zinc-blende GaSb (space group F-43m), pressurized to 4 GPa | PET-OMAD-S (machine-learned potential) | mean linear expansion coefficient α at 300 K 2.200 10⁻⁶/K | thermodynamic Grüneisen parameter γ_th at 300 K 0.300 | C_P(T = 300 K) 47.26 J/(mol K) | S at 298.15 K 77.12 J/(mol K) [experiment: GaSb (F-43m) at ambient pressure: Grüneisen parameter = 0.75 (high-temperature value, thermal expansion), heat capacity = 11.6 cal/(mol K) (298 K, calorimetry), standard entropy = 76.1 J/(mol K) (298 K); GaSb (cubic, F-43m) at ambient pressure: linear thermal expansion coefficient = 6.1 10⁻⁶/K (single crystal, 300 K)]
cubic ZnSe | DFT-LDA | mean linear expansion coefficient α at 300 K 6.510 10⁻⁶/K | thermodynamic Grüneisen parameter γ_th at 300 K 0.776 | C_P(T = 300 K) 47.32 J/(mol K) | S at 298.15 K 70.88 J/(mol K) [experiment: linear thermal expansion coefficient = 7.7 10⁻⁶/K (zincblende, 300 K), Grüneisen parameter = 0.75 (high-temperature value, thermal expansion), heat capacity = 49 J/(mol K) (300 K), standard entropy = 16.8 cal/(mol K) (298 K)]
B1 ZrC | GGA-PBEsol | mean linear expansion coefficient α at 300 K 5.399 10⁻⁶/K | thermodynamic Grüneisen parameter γ_th at 300 K 1.561 | C_P(T = 300 K) 37.92 J/(mol K) | S at 298.15 K 33.00 J/(mol K) [experiment: linear thermal expansion coefficient = 6.7 10⁻⁶/K (B1 (NaCl), MC_x), heat capacity = 37.9 J/(mol K) (298 K), standard entropy = 7.96 cal/(mol K) (single crystal, 298.15 K)]
B2 NiAl | PET-OMAD-S (machine-learned potential) | mean linear expansion coefficient α at 300 K 14.06 10⁻⁶/K | thermodynamic Grüneisen parameter γ_th at 300 K 2.074 | C_P(T = 300 K) 45.90 J/(mol K) | S at 298.15 K 52.90 J/(mol K) [experiment: linear thermal expansion coefficient = 15.1 10⁻⁶/K (B2 (CsCl type)), heat capacity = 10.984 cal/(mol K) (298 K), standard entropy = 54.1 J/(mol K) (cubic, 298 K)]
SrCaZnN2 (space group Cmcm) | GGA-PBEsol | mean linear expansion coefficient α at 300 K 11.99 10⁻⁶/K | thermodynamic Grüneisen parameter γ_th at 300 K 1.339 | C_P(T = 300 K) 108.05 J/(mol K) | S at 298.15 K 131.65 J/(mol K)
PtCu3 (space group Pm-3m) | PET-OMAD-S (machine-learned potential) | mean linear expansion coefficient α at 300 K 13.62 10⁻⁶/K | thermodynamic Grüneisen parameter γ_th at 300 K 2.360 | C_P(T = 300 K) 97.60 J/(mol K) | S at 298.15 K 139.76 J/(mol K)
ZrTiC2 (space group P4/mmm) | GGA-PBEsol | mean linear expansion coefficient α at 300 K 6.247 10⁻⁶/K | thermodynamic Grüneisen parameter γ_th at 300 K 1.709 | C_P(T = 300 K) 74.04 J/(mol K) | S at 298.15 K 60.12 J/(mol K)
IrPd3 (space group Pm-3m) | GGA-PBEsol | mean linear expansion coefficient α at 300 K 9.063 10⁻⁶/K | thermodynamic Grüneisen parameter γ_th at 300 K 2.362 | C_P(T = 300 K) 101.00 J/(mol K) | S at 298.15 K 141.80 J/(mol K)
body-centered cubic Na, pressurized to 2 GPa | PET-OMAD-S (machine-learned potential) | mean linear expansion coefficient α at 300 K 32.41 10⁻⁶/K | thermodynamic Grüneisen parameter γ_th at 300 K 1.076 | C_P(T = 300 K) 25.10 J/(mol K) | S at 298.15 K 44.31 J/(mol K) [experiment: Na (Im-3m) at ambient pressure: standard entropy = 51.3 J/(mol K) (298.15 K, evaluated compilation); Na (bcc, Im-3m) at ambient pressure: linear thermal expansion coefficient = 71 10⁻⁶/K (293 to 373 K), Grüneisen parameter = 1.25, heat capacity = 28.24 J/(mol K) (298 K)]
HfNi2Si2 (space group Fmmm) | GGA-PBEsol | mean linear expansion coefficient α at 300 K 8.592 10⁻⁶/K | thermodynamic Grüneisen parameter γ_th at 300 K 1.780 | C_P(T = 300 K) 111.55 J/(mol K) | S at 298.15 K 130.60 J/(mol K)
cubic CdSe (space group F-43m) | PET-OMAD-S (machine-learned potential) | mean linear expansion coefficient α at 300 K 3.169 10⁻⁶/K | thermodynamic Grüneisen parameter γ_th at 300 K 0.343 | C_P(T = 300 K) 48.20 J/(mol K) | S at 298.15 K 86.52 J/(mol K) [experiment: CdSe (P63mc): linear thermal expansion coefficient = 3.8 10⁻⁶/K (300 K), heat capacity = 48.2 J/(mol K); CdSe (hexagonal, P63mc): standard entropy = 83.3 J/(mol K) (298 K)]
rock-salt KBr (space group Fm-3m) | GGA-PBE | mean linear expansion coefficient α at 300 K 43.59 10⁻⁶/K | thermodynamic Grüneisen parameter γ_th at 300 K 1.637 | C_P(T = 300 K) 52.32 J/(mol K) | S at 298.15 K 99.40 J/(mol K) [experiment: linear thermal expansion coefficient = 40 10⁻⁶/K (NaCl type), Grüneisen parameter = 1.45, heat capacity = 52.3 J/(mol K) (300 K), standard entropy = 95.9 J/(mol K) (298.15 K, evaluated compilation)]
rock-salt SrTe (space group Fm-3m) | PET-OMAD-S (machine-learned potential) | mean linear expansion coefficient α at 300 K 14.07 10⁻⁶/K | thermodynamic Grüneisen parameter γ_th at 300 K 1.234 | C_P(T = 300 K) 49.70 J/(mol K) | S at 298.15 K 92.08 J/(mol K)
B2 TiFe | GGA-PBEsol | mean linear expansion coefficient α at 300 K 7.321 10⁻⁶/K | thermodynamic Grüneisen parameter γ_th at 300 K 1.529 | C_P(T = 300 K) 45.50 J/(mol K) | S at 298.15 K 48.12 J/(mol K) [experiment: heat capacity = 46.75 J/(mol K) (298 K), standard entropy = 52.7 J/(mol K)]
B2 RuAl (space group Pm-3m) | GGA-PBEsol | mean linear expansion coefficient α at 300 K 7.861 10⁻⁶/K | thermodynamic Grüneisen parameter γ_th at 300 K 1.828 | C_P(T = 300 K) 45.84 J/(mol K) | S at 298.15 K 50.82 J/(mol K)
NaCl-type NaH | GGA-PBEsol (remark: doubtful) | mean linear expansion coefficient α at 300 K 35.05 10⁻⁶/K | thermodynamic Grüneisen parameter γ_th at 300 K 1.227 | C_P(T = 300 K) 35.60 J/(mol K) | S at 298.15 K 38.08 J/(mol K) [experiment: linear thermal expansion coefficient = 64 10⁻⁶/K (300 to 673 K), heat capacity = 36.4 J/(mol K) (298.15 K, evaluated compilation), standard entropy = 40 J/(mol K) (298.15 K, evaluated compilation)]
B1 RbCl | PET-OMAD-S (machine-learned potential) | mean linear expansion coefficient α at 300 K 37.81 10⁻⁶/K | thermodynamic Grüneisen parameter γ_th at 300 K 1.581 | C_P(T = 300 K) 51.66 J/(mol K) | S at 298.15 K 95.96 J/(mol K) [experiment: linear thermal expansion coefficient = 36 10⁻⁶/K (NaCl type), Grüneisen parameter = 1.57 (NaCl structure, 298 K, thermodynamic), heat capacity = 51.6 J/(mol K) (rock salt, 298 K), standard entropy = 96 J/(mol K) (cubic, 298 K)]
W (space group Im-3m) | GGA-PBE | mean linear expansion coefficient α at 300 K 4.614 10⁻⁶/K | thermodynamic Grüneisen parameter γ_th at 300 K 1.721 | C_P(T = 300 K) 24.25 J/(mol K) | S at 298.15 K 33.49 J/(mol K) [experiment: linear thermal expansion coefficient = 4.5 10⁻⁶/K (298 K, CRC Handbook value), Grüneisen parameter = 1.54 (293 K), heat capacity = 24.3 J/(mol K) (300 K), standard entropy = 32.6 J/(mol K) (298.15 K, evaluated compilation)]
HfNiGe (space group F-43m) | PET-OMAD-S (machine-learned potential) | mean linear expansion coefficient α at 300 K 7.775 10⁻⁶/K | thermodynamic Grüneisen parameter γ_th at 300 K 1.428 | C_P(T = 300 K) 70.77 J/(mol K) | S at 298.15 K 94.44 J/(mol K)
L12 Pt3Zn (space group Pm-3m) | GGA-PBEsol | mean linear expansion coefficient α at 300 K 9.866 10⁻⁶/K | thermodynamic Grüneisen parameter γ_th at 300 K 2.603 | C_P(T = 300 K) 100.88 J/(mol K) | S at 298.15 K 160.96 J/(mol K)
rock-salt RbF (space group Fm-3m) | GGA-PBE | mean linear expansion coefficient α at 300 K 37.41 10⁻⁶/K | thermodynamic Grüneisen parameter γ_th at 300 K 1.668 | C_P(T = 300 K) 51.00 J/(mol K) | S at 298.15 K 83.28 J/(mol K) [experiment: linear thermal expansion coefficient = 27.5 10⁻⁶/K (295 K), Grüneisen parameter = 1.4 (298 K, thermodynamic Grüneisen parameter), heat capacity = 50.2 J/(mol K) (283 K), standard entropy = 75.3 J/(mol K) (rock-salt, 298 K)]
zircon-type LuVO4 | GGA-PBEsol | mean linear expansion coefficient α at 300 K 3.859 10⁻⁶/K | thermodynamic Grüneisen parameter γ_th at 300 K 0.693 | C_P(T = 300 K) 112.20 J/(mol K) | S at 298.15 K 122.40 J/(mol K) [experiment: linear thermal expansion coefficient = 6.34 10⁻⁶/K (zircon, 298 to 1273 K, average over axes, high-temperature XRD)]
zinc-blende AlP (space group F-43m) | GGA-PBEsol | mean linear expansion coefficient α at 300 K 2.785 10⁻⁶/K | thermodynamic Grüneisen parameter γ_th at 300 K 0.434 | C_P(T = 300 K) 41.32 J/(mol K) | S at 298.15 K 42.60 J/(mol K) [experiment: linear thermal expansion coefficient = 4.5 10⁻⁶/K (zinc blende), heat capacity = 42 J/(mol K) (298 K), standard entropy = 11.3 cal/(mol K) (298 K)]
Ba2Mg4Bi3As (space group Cm) | GGA-PBEsol | mean linear expansion coefficient α at 300 K 14.28 10⁻⁶/K | thermodynamic Grüneisen parameter γ_th at 300 K 1.289 | C_P(T = 300 K) 243.4 J/(mol K) | S at 298.15 K 412.9 J/(mol K)
C (space group Fd-3m), at 6 GPa | GGA-PBEsol | mean linear expansion coefficient α at 300 K 0.942 10⁻⁶/K | thermodynamic Grüneisen parameter γ_th at 300 K 0.725 | C_P(T = 300 K) 6.165 J/(mol K) | S at 298.15 K 2.343 J/(mol K) [experiment: C (Fd-3m) at ambient pressure: linear thermal expansion coefficient = 1 10⁻⁶/K (293 K, selected literature value); C (diamond, Fd-3m) at ambient pressure: Grüneisen parameter = 1.1 (derived from expansion, compressibility and heat capacity), heat capacity = 6.2 J/(mol K) (298 K), standard entropy = 2.45 J/(mol K) (298 K)]
ScAl3N4 (space group Pm-3m) | PET-OMAD-S (machine-learned potential) | mean linear expansion coefficient α at 300 K 7.389 10⁻⁶/K | thermodynamic Grüneisen parameter γ_th at 300 K 1.694 | C_P(T = 300 K) 143.20 J/(mol K) | S at 298.15 K 106.48 J/(mol K)
Nb (space group Im-3m) | GGA-PBEsol | mean linear expansion coefficient α at 300 K 7.372 10⁻⁶/K | thermodynamic Grüneisen parameter γ_th at 300 K 1.717 | C_P(T = 300 K) 25.09 J/(mol K) | S at 298.15 K 35.59 J/(mol K) [experiment: linear thermal expansion coefficient = 7.1 10⁻⁶/K (bcc, 291 to 373 K), Grüneisen parameter = 1.59 (298 K, ultrasonic bulk modulus with handbook expansion and heat capacity), heat capacity = 25.1 J/(mol K) (bcc), standard entropy = 36.4 J/(mol K) (bcc, 298.15 K)]
TaTiC2 (space group P4/mmm) | GGA-PBEsol | mean linear expansion coefficient α at 300 K 5.255 10⁻⁶/K | thermodynamic Grüneisen parameter γ_th at 300 K 1.716 | C_P(T = 300 K) 72.16 J/(mol K) | S at 298.15 K 64.56 J/(mol K)
KF (space group Fm-3m) | GGA-PBEsol | mean linear expansion coefficient α at 300 K 33.41 10⁻⁶/K | thermodynamic Grüneisen parameter γ_th at 300 K 1.617 | C_P(T = 300 K) 49.52 J/(mol K) | S at 298.15 K 66.66 J/(mol K) [experiment: linear thermal expansion coefficient = 31.4 10⁻⁶/K (cubic), Grüneisen parameter = 1.45 (298 K, thermal expansion), heat capacity = 49 J/(mol K) (298 K), standard entropy = 66.57 J/(mol K) (298 K)]
scheelite SrWO4 | PET-OMAD-S (machine-learned potential) | mean linear expansion coefficient α at 300 K 11.54 10⁻⁶/K | thermodynamic Grüneisen parameter γ_th at 300 K 1.074 | C_P(T = 300 K) 117.00 J/(mol K) | S at 298.15 K 143.94 J/(mol K) [experiment: linear thermal expansion coefficient = 8.61 10⁻⁶/K (in the basal plane, 303.15 to 773.15 K, dilatometry along a), heat capacity = 31.413 cal/(mol K) (298 K), standard entropy = 138 J/(mol K) (tetragonal, 298 K)]
cubic LiI | PET-OMAD-S (machine-learned potential) | mean linear expansion coefficient α at 300 K 36.87 10⁻⁶/K | thermodynamic Grüneisen parameter γ_th at 300 K 1.560 | C_P(T = 300 K) 50.26 J/(mol K) | S at 298.15 K 83.52 J/(mol K) [experiment: linear thermal expansion coefficient = 59 10⁻⁶/K (295 K, compiled room-temperature measurements), Grüneisen parameter = 2.19 (NaCl structure, from thermal data), heat capacity = 51 J/(mol K) (298 K), standard entropy = 85.7 J/(mol K) (298 K)]
LaYSn6 (space group Fm-3m) | GGA-PBEsol | mean linear expansion coefficient α at 300 K 17.90 10⁻⁶/K | thermodynamic Grüneisen parameter γ_th at 300 K 2.150 | C_P(T = 300 K) 206.16 J/(mol K) | S at 298.15 K 383.12 J/(mol K)